Calculated properties

formula, space group, case, method, remark, result, experimental value
Sr2CrSbO6, Fm-3m, 121Sb Mössbauer spectrum, r²SCAN, -, isomer shift against InSb (Sb) 9.19 mm/s; quadrupole coupling (Sb) -0.01 mm/s; field gradient Vzz (Sb) 0.014 ×10²¹ V/m²; field gradient's asymmetry (Sb) 0.00, -
hexagonal Mn2O6RaSr, "P63/mmc, No. 194", -, r2SCAN+U, -, electron mass (in the ab plane) 3.0 m_e; electron mass (along c) 1.5 m_e, -
rhombohedral Na3S3SbSe, "R3c, No. 161", -, r2SCAN+rVV10, without LO-TO splitting, highest zone-center phonon 392 cm-1, -
trigonal BiGeO6Sb, "P-31c, No. 163", -, r²SCAN, -, rms displacement along one axis at 298 K (Bi) 0.077 Å; rms displacement along one axis at 298 K (Ge) 0.062 Å; rms displacement along one axis at 298 K (Sb) 0.059 Å; rms displacement along one axis at 298 K (O) 0.080 Å, -
monoclinic F7MoSr, "P21, No. 4", -, r2SCAN+U, -, energy above hull 0.0 meV/atom; density 4.52 g/cm³, -
C12H10N2, Pc, -, r2SCAN+rVV10, -, volume 10 Å³/atom, "volume = 10.05 Å³/atom (223 K, diffraction)"
"amorphous N-Si (42.9 at.% Si, balance N)", -, silicon antisite on the nitrogen site (Si_{N}), HSE06, this method missed its lab check in oxides; a learned potential made the glass; only 2 of 6 sites gave a value, standard deviation over sites of the vertical level above valence band (charge +1 to +2) 0.51 eV; standard deviation over sites of the vertical level above valence band (charge +1 to 0) 0.07 eV, -
trigonal Al2S14SiY6, "P3, No. 143", at 300 K, r²SCAN, -, cubic forces at classical thermal displacements percent of harmonic 16; four phonon percent of heat carrying phonons scattering 6; tunnelling percent of conductivity 15, -
K3Tl(SO4)2, P-3m1, -, r2SCAN with spin–orbit coupling, -, valence spin splitting 0.00 meV; valence spin splitting coefficient α 0.00 eV Å; conduction spin splitting 0.00 meV; conduction spin splitting coefficient α 0.00 eV Å, -
L21 Co2FeSi(100)/NaCl-type KH(100), -, -, r2SCAN+rVV10, -, shortest distance across 1.74 Å; interface dipole 3.95 eV, -
C12H14N2O3S3, P-1, -, r2SCAN+rVV10 shifted to the HSE06 gap, -, onset of direct absorption at 1 per μm 3.51 eV; calculated onset above band gap 0.11 eV; onset of direct absorption at 10 per μm 3.71 eV; direct absorption at 589 nm 0.00 per μm; efficiency of an ideal solar cell 0.5 μm thick by direct absorption 1.1 %, -
cubic SnTi3, "Pm-3m, No. 221", -, r²SCAN, -, plasma frequency 3.52 eV; rms Fermi velocity 3.29 ×10⁵ m/s; resistivity times mean free path 13.8 ×10⁻¹⁶ Ω m²; spin polarisation of current -35 %, -
cubic In3MnRh4, "Im-3m, No. 229", -, r²SCAN, -, bulk modulus 172 GPa, -
tetragonal AlGaSe4Zn, "I-4, No. 82", at 300 K, r²SCAN, -, lattice thermal conductivity within one 100 nm grain (a) 3.7 W/(m K); lattice thermal conductivity within one 100 nm grain (b) 3.7 W/(m K); lattice thermal conductivity within one 100 nm grain (c) 4.9 W/(m K), -
monoclinic Br7InTl4, "C2/m, No. 12", -, r2SCAN+rVV10, -, nearest neighbours (In–Br) 2.62 Å; nearest neighbours (Tl–Br) 3.16 Å, -
tetragonal AgLi5Ta2Te8, "I-4m2, No. 119", -, r²SCAN, -, density 4.42 g/cm³; energy above competing phases 29 meV/atom; cohesive energy 3.52 eV/atom, -
Ca3AlN3, P21/c, -, r²SCAN, -, field gradient Vzz (Al) 2.02 ×10²¹ V/m²; field gradient's asymmetry (Al) 0.21; quadrupole coupling size (Al) 7.18 MHz; highest NQR line (Al) 2.13 MHz, -
tetradymite-type Hf2PTe2, -, -, r2SCAN+rVV10, -, field gradient Vzz (Hf) -7.03 ×10²¹ V/m²; field gradient's asymmetry (Hf) 0.00; quadrupole coupling size (Hf) 572 MHz; highest NQR line (Hf) 123 MHz; field gradient Vzz (P) -1.04 ×10²¹ V/m²; field gradient's asymmetry (P) 0.00, -
trigonal Cl6KNaNb, "P-31c, No. 163", -, r2SCAN+rVV10, -, mean Bader basin volume (K) 21.5 Å³; mean Bader basin volume (Na) 9.1 Å³; mean Bader basin volume (Nb) 12.1 Å³; mean Bader basin volume (Cl) 34.5 Å³, -
hexagonal MnNa6Te4, "P63mc, No. 186", -, r2SCAN+rVV10, -, formation energy -1.0 eV/atom, -
hexagonal Ga3HfZr5, "P63/mcm, No. 193", -, r²SCAN, -, plasma frequency 3.83 eV; rms Fermi velocity 3.52 ×10⁵ m/s; resistivity times mean free path 12.8 ×10⁻¹⁶ Ω m²; lowest plasma frequency 2.91 eV; highest plasma frequency 5.20 eV; resistivity times mean free path along best axis 7.31 ×10⁻¹⁶ Ω m², -
Ti13Co8Al9, R3m, -, r²SCAN, -, density 5.25 g/cm³; energy above competing phases -7 meV/atom; cohesive energy 4.86 eV/atom; states at Fermi level 0.31 per eV per atom, -
hexagonal Ge3La, "P63/mmc, No. 194", -, r²SCAN, -, "electrons per atom (filled shells, Ge 4p) 2.5; band centre from the Fermi level (filled shells, Ge 4p) -3.44 eV", -
tetragonal CaIr2Zr2, "I4/mmm, No. 139", "+3% biaxial strain in the (001) plane, other dimensions held", PBEsol, -, lowest optical phonon at the zone centre (negative if imaginary) 93.27 cm⁻¹, -
orthorhombic F4RbV, "Cmmm, No. 65", -, r2SCAN+U, -, bulk over shear modulus 4.40; longitudinal sound speed 4.49 km/s; transverse sound speed 1.88 km/s; mean sound speed 2.12 km/s; Debye temperature 249 K; minimum lattice thermal conductivity 0.71 W/(m K), -
hexagonal VB2(10-11)/trigonal CaMg2Sb2(0001), -, -, r2SCAN+rVV10, -, shortest distance across 2.36 Å; interface dipole 1.33 eV, -
orthorhombic Ba3Si2Sr, "Pmc21, No. 26", -, r²SCAN, signs depend on the cell's orientation, piezoelectric strain coefficient (d15) 1.4 pC/N; piezoelectric strain coefficient (d24) -10.6 pC/N; piezoelectric strain coefficient (d31) 2.1 pC/N; piezoelectric strain coefficient (d32) -6.7 pC/N; piezoelectric strain coefficient (d33) 2.6 pC/N, -
cubic Ca3O4Sr, "Pm-3m, No. 221", iron-for-calcium substitution (Fe_{Ca}), r2SCAN with HSE06 band edges, -, transition level below conduction band (+2/+1) 4.21 eV; transition level above valence band (+1/0) 2.50 eV; transition level below conduction band (+1/0) 2.53 eV; transition level above valence band (0/-1) 4.08 eV; transition level below conduction band (0/-1) 0.95 eV, -
ScPt6Zn, P4/mmm, -, PET-OMat-S (machine-learned potential), -, shear modulus (Hill average) 69.85 GPa; Young's modulus (Hill average) 187.6 GPa; elastic constant C11 257.9 GPa; elastic constant C12 165.2 GPa; elastic constant C13 172.0 GPa; elastic constant C33 260.0 GPa, -
trigonal CsKNaSb, "P-3m1, No. 164", -, LDA, -, lowest optical phonon at the zone centre (negative if imaginary) 38.58 cm⁻¹, -
monoclinic C3Hf2Nb2(100) surface, "C2/m, No. 12", "Hf-terminated, with Nb beneath", r²SCAN, -, work function 4.6 eV, -
monoclinic Fr6H5I, "C2/m, No. 12", -, r2SCAN+rVV10, -, energy above hull 46 meV/atom; density 5.35 g/cm³; formation energy with spin-orbit coupling -0.436 eV/atom, -